Crystal & Space group & System & experiment & Functional & Average volume per atom [A^3/atom] \\
\hline
Cu$_{3}$VO$_{3}$ & P$\bar{3}$ & - & - & r2SCAN+U & 10.7 \\
calcium oxide (CaO) & P6$_{3}$/mmc & - & CaO (Fm-3m): volume 13.97 Å³/atom (293 K, diffraction) & PET-OMat-S+D3(BJ) (machine-learned potential) & 13.7 \\
C$_{5}$H$_{6}$N$_{2}$O$_{5}$ & P$\bar{1}$ & - & volume 9.51 Å³/atom (298 K, diffraction) & HSE06+D3(BJ) & 9.5 \\
copper(I) phosphate (Cu$_{3}$PO$_{4}$) & I$\bar{4}$2m & - & - & r2SCAN & 11.2 \\
Al$_{3}$P$_{2}$As & Imm2 & +1.6% biaxial strain in the (001) plane & - & PBEsol & 21.6 \\
CoIn$_{2}$SnBi & P3m1 & - & - & HSE06 & 24.4 \\
InB3NP3 & Pm & - & - & GFN1-xTB (tight binding) & 13.5 \\
Pd$_{2}$CrTe$_{6}$ & C2/m & - & - & r2SCAN+rVV10 & 26.8 \\